{"compound": "rocksalt CaTe", "space_group": "Fm-3m, no. 225", "method": "LDA", "mean coefficient of linear thermal expansion at T = 300 K [×10⁻⁶ K⁻¹]": 14.47, "Grüneisen constant γ at 300 K": 1.454, "C_p at 300 K [J/(mol K)]": 48.98, "entropy S at T = 298.15 K [J/(mol K)]": 78.78, "measured": "standard entropy = 80.8 J/(mol K) (B1, 298.15 K)"}
{"compound": "Ag3 K2 S3 Tl1", "space_group": "Cmcm, no. 63", "method": "PBEsol, harmonic", "top-to-bottom frequency ratio of the lowest-lying gap in the PBEsol phonon spectrum (1 when there is no gap)": 1.4, "ZPE (PBEsol) [meV/atom]": 23.9, "PBEsol vibrational entropy S_vib at 298 K [J/(mol K)]": 403.2}
{"compound": "cubic BP", "method": "PBE", "mean coefficient of linear thermal expansion at T = 300 K [×10⁻⁶ K⁻¹]": 3.107, "Grüneisen constant γ at 300 K": 0.722, "C_p at 300 K [J/(mol K)]": 29.68, "entropy S at T = 298.15 K [J/(mol K)]": 20.02, "measured": "linear thermal expansion coefficient = 3.65 10⁻⁶/K (zincblende), heat capacity = 7.5 cal/(mol K) (zincblende), standard entropy = 26.8 J/(mol K) (zincblende, 298.15 K)"}
{"compound": "Pd3Tl2S2", "space_group": "R-3m", "method": "PBEsol, quasi-harmonic to first order, at constant pressure", "isobaric heat capacity C_p at 300 K (PBEsol) [J/(mol K)]": 172.9}
{"compound": "KNiCoSe2", "space_group": "C222", "system": "double counting: fixed, kelvin: 600", "method": "PBEsol+DMFT at 600 K with a fixed double counting", "magnetic-ion character at the poorer band edge in DMFT, set to 0 if gapless or if a wide band determines the gap [%]": 0.0, "electronic heat capacity coefficient by DMFT [mJ/(mol K²)]": 53.5}
{"compound": "Ge1 Rh1 Ta1", "space_group": "Pnma, no. 62", "system": "element: Ge", "method": "a learned potential, harmonic, at constant volume, on a structure that the potential relaxed and DFT didn't", "harmonic heat capacity at 298 K by a learned potential [J/(mol K)]": 69.9}
{"compound": "O3 Pb1 Sn1", "space_group": "R3c, no. 161", "method": "PBEsol, harmonic", "top-to-bottom frequency ratio of the lowest-lying gap in the PBEsol phonon spectrum (1 when there is no gap)": 1.1, "ZPE (PBEsol) [meV/atom]": 50.5, "PBEsol vibrational entropy S_vib at 298 K [J/(mol K)]": 135.5, "harmonic C_v(298 K) from PBEsol [J/(mol K)]": 105.0}
{"compound": "Cd1 Pb3 Zr5", "space_group": "P6₃/mcm, no. 193", "method": "PBEsol, quasi-harmonic to first order, at constant pressure, with the electrons' part, if any", "isobaric heat capacity C_p at 300 K (PBEsol) [J/(mol K)]": 225.0}
{"compound": "fcc Cu", "system": "at a pressure of 1.5 GPa", "method": "PBEsol", "mean coefficient of linear thermal expansion at T = 300 K [×10⁻⁶ K⁻¹]": 13.43, "Grüneisen constant γ at 300 K": 1.992, "C_p at 300 K [J/(mol K)]": 24.16, "entropy S at T = 298.15 K [J/(mol K)]": 31.01, "measured": "Cu (Fm-3m) at ambient pressure: linear thermal expansion coefficient = 17 10⁻⁶/K (annealed), Grüneisen parameter = 1.96 (derived from expansion, compressibility and heat capacity); Cu (fcc, Fm-3m) at ambient pressure: heat capacity = 24.5 J/(mol K) (293 K), standard entropy = 33.1 J/(mol K) (298 K)"}
{"compound": "Al3 Cu1", "space_group": "I4/mmm, no. 139", "method": "PET-OMAD-S (machine-learned potential)", "softest optical mode frequency at q = 0 (negative if unstable) [cm^-1]": 97.65, "mean coefficient of linear thermal expansion at T = 300 K [×10⁻⁶ K⁻¹]": 14.61, "linear thermal expansion coefficient perpendicular to the c axis at 300 K [×10⁻⁶ K⁻¹]": 14.33, "linear expansion coefficient α_∥c at 300 K [×10⁻⁶ K⁻¹]": 15.15, "Grüneisen constant γ at 300 K": 1.510, "C_p at 300 K [J/(mol K)]": 93.96}
{"compound": "B1 C1 Cu1 Lu1", "space_group": "P4/nmm, no. 129", "method": "a learned potential, quasi-harmonic to first order, at constant pressure, on a structure that the potential relaxed and DFT didn't", "constant-pressure heat capacity at 300 K from a machine-learning potential [J/(mol K)]": 79.6}
{"compound": "MgPtSi", "space_group": "Pnma", "method": "PET-MAD, harmonic (on a structure that the potential relaxed and DFT didn't)", "MLIP ratio of the top to the bottom of the first phonon gap (1 if gapless)": 1.2, "ZPE (MLIP) [meV/atom]": 37.3, "vibrational entropy at 298 K from a machine-learning potential [J/(mol K)]": 93.9, "harmonic heat capacity at 298 K by a learned potential [J/(mol K)]": 68.1}
{"compound": "Al1 Mg4 Na1 P4", "space_group": "C2/m, no. 12", "method": "a learned potential, harmonic, at constant volume, on a structure that the potential relaxed and DFT didn't", "harmonic heat capacity at 298 K by a learned potential [J/(mol K)]": 220}
{"compound": "ThN2H2", "space_group": "P21/m", "method": "r2SCAN+rVV10, harmonic", "upper-to-lower edge frequency ratio of the lowest phonon band gap (r2SCAN, 1 if no gap)": 1.12, "vibrational zero-point energy at the r²SCAN level [meV/atom]": 146.8, "lattice vibrational entropy (r2SCAN, T = 298 K) [J/(mol K)]": 82.0}
{"compound": "F1 Li1", "space_group": "Fm-3m, no. 225", "method": "PBE", "mean coefficient of linear thermal expansion at T = 300 K [×10⁻⁶ K⁻¹]": 34.05, "Grüneisen constant γ at 300 K": 1.749, "C_p at 300 K [J/(mol K)]": 43.18, "entropy S at T = 298.15 K [J/(mol K)]": 36.96, "measured": "linear thermal expansion coefficient = 34.4 10⁻⁶/K (cubic), Grüneisen parameter = 1.598 (rock salt, single crystal, 295 K, from expansion, bulk modulus and heat capacity), heat capacity = 41.6 J/(mol K) (298.15 K, evaluated compilation), standard entropy = 35.9 J/(mol K) (cubic, 298 K)"}
{"compound": "hexagonal La₂O₃", "method": "PBEsol", "entropy S at T = 298.15 K [J/(mol K)]": 130.05, "measured": "standard entropy = 127.3 J/(mol K) (hexagonal, 298.15 K)"}
{"compound": "Lu1 Ru1", "space_group": "Pm-3m, no. 221", "method": "PET-OMAD-S (machine-learned potential)", "mean coefficient of linear thermal expansion at T = 300 K [×10⁻⁶ K⁻¹]": 10.06, "Grüneisen constant γ at 300 K": 1.752, "C_p at 300 K [J/(mol K)]": 49.20, "entropy S at T = 298.15 K [J/(mol K)]": 79.96}
{"compound": "TiTe", "space_group": "P-6m2", "system": "element: Te", "method": "PBEsol, harmonic, at constant volume", "harmonic C_v(298 K) from PBEsol [J/(mol K)]": 46.4}
{"compound": "B3 BeTe", "method": "PBEsol", "mean coefficient of linear thermal expansion at T = 300 K [×10⁻⁶ K⁻¹]": 7.290, "Grüneisen constant γ at 300 K": 0.856, "C_p at 300 K [J/(mol K)]": 41.28, "entropy S at T = 298.15 K [J/(mol K)]": 52.86, "measured": "linear thermal expansion coefficient = 7.66 10⁻⁶/K (300 K, handbook value)"}
{"compound": "ordered Mg₀.₅Cd₀.₅S", "space_group": "P3m1, no. 156", "method": "PET-OMAD-S (machine-learned potential)", "entropy S at T = 298.15 K [J/(mol K)]": 63.52}
{"compound": "Li1 Mg1 Pt1 Si1", "space_group": "F-43m, no. 216", "system": "element: Pt", "method": "PBEsol, harmonic, at constant volume", "harmonic C_v(298 K) from PBEsol [J/(mol K)]": 87.2}
{"compound": "As1 Rh1 Zr1", "space_group": "F-43m, no. 216", "method": "PET-MAD, by thermodynamic integration", "melting point predicted by a universal machine-learning interatomic potential [K]": 1833, "melting enthalpy ΔH_m from a foundation-model potential [kJ/mol]": 116.7, "volume change on melting (universal potential) [%]": -0.3}
{"compound": "Ga1 Gd1 O6 W1", "space_group": "P2₁, no. 4", "method": "PET-OMat, harmonic (on a structure that the potential relaxed and DFT didn't)", "MLIP ratio of the top to the bottom of the first phonon gap (1 if gapless)": 1.03, "ZPE (MLIP) [meV/atom]": 64.8, "vibrational entropy at 298 K from a machine-learning potential [J/(mol K)]": 185.4, "harmonic heat capacity at 298 K by a learned potential [J/(mol K)]": 173.7}
{"compound": "AlB2-type ZrB2", "space_group": "P6/mmm", "system": "at 2.5 GPa", "method": "PBEsol", "entropy S at T = 298.15 K [J/(mol K)]": 34.68, "measured": "ZrB2 (P6/mmm) at ambient pressure: standard entropy = 35.94 J/(mol K) (298.15 K, adiabatic calorimetry)"}
{"compound": "KAuF6", "space_group": "R-3", "system": "element: K", "method": "PBEsol, harmonic", "top-to-bottom frequency ratio of the lowest-lying gap in the PBEsol phonon spectrum (1 when there is no gap)": 1.33, "ZPE (PBEsol) [meV/atom]": 48.9, "PBEsol vibrational entropy S_vib at 298 K [J/(mol K)]": 248.8, "normalized first moment of the K partial phonon DOS (PBEsol) [cm^-1]": 84, "K-sublattice mean force constant with the PBEsol functional [N/m]": 18, "PBEsol rms displacement of K along one axis at 0 K [Å]": 0.0761}
{"compound": "Be1 O3 Si1", "space_group": "Aem2, no. 39", "method": "r2SCAN, harmonic, at constant volume", "harmonic heat capacity C_V at 298 K (r2SCAN) [J/(mol K)]": 70.5}
{"compound": "hexagonal VB₂", "system": "at a pressure of 10 GPa", "method": "PET-OMAD-S (machine-learned potential)", "entropy S at T = 298.15 K [J/(mol K)]": 29.835, "measured": "VB2 (P6/mmm) at ambient pressure: standard entropy = 7.2 cal/(mol K) (298 K)"}
{"compound": "chalcopyrite AgGaTe₂", "method": "PBEsol", "mean coefficient of linear thermal expansion at T = 300 K [×10⁻⁶ K⁻¹]": 6.487, "Grüneisen constant γ at 300 K": 0.712, "C_p at 300 K [J/(mol K)]": 96.96, "entropy S at T = 298.15 K [J/(mol K)]": 177.36, "measured": "linear thermal expansion coefficient = 4.2 10⁻⁶/K, standard entropy = 186.8 J/(mol K) (298 K, EMF)"}
{"compound": "Cd4 Cs1 P3", "space_group": "P4/mmm, no. 123", "system": "temperature: 300", "method": "PET-OMAD, anharmonic (SCPH), at 300 K (on a structure that the potential relaxed and DFT didn't)", "SCPH atomic volume at 300 K using a machine learning interatomic potential [A^3/atom]": 25.73, "vibrational entropy at 300 K from SCPH with a machine-learning potential [J/(mol K)]": 340.8}
{"compound": "LaRuSi2", "space_group": "P21/m", "method": "PBEsol, quasi-harmonic to first order, at constant pressure, with the electrons' part, if any", "isobaric heat capacity C_p at 300 K (PBEsol) [J/(mol K)]": 91.6}
{"compound": "Al1 Ga4 Ge1 Sb4", "space_group": "I-4, no. 82", "method": "PBEsol, quasi-harmonic to first order, at constant pressure, with the electrons' part, if any", "isobaric heat capacity C_p at 300 K (PBEsol) [J/(mol K)]": 239}
{"compound": "H1 P1 Ru1 Sr1", "space_group": "P4/nmm, no. 129", "method": "a learned potential, quasi-harmonic to first order, at constant pressure, on a structure that the potential relaxed and DFT didn't", "constant-pressure heat capacity at 300 K from a machine-learning potential [J/(mol K)]": 74.4}